First-principles data

Q: What does r2SCAN+D4 give for In3Al2P5 (space group I-4m2)?
A: The formation energy is -0.50 eV/atom.

Task: estimate the MEAM (force field) result for A15 iron (-1.2% biaxial strain in the (001) plane).
Answer: volume 11.8 Å³/atom
Experiment gives unstrained Fe (Im-3m) a volume of 11.78 Å³/atom (298 K, diffraction).

Task: estimate the r²SCAN result for CrV2Si (space group No. 40).
Answer: unscreened plasma energy of free electrons 2.05 eV, least unscreened plasma energy over polarisations 2.00 eV, lowest plasmon 21.32 eV, sunlight absorbed by an opaque piece 37 %, daylight through a 10 nm film 12 % and width of hyperbolic range 0.00 eV

Task: estimate the PET-OMat-S (machine-learned potential) result for Al2GaInN4 (space group No. 25).
Answer: volume 12.1 Å³/atom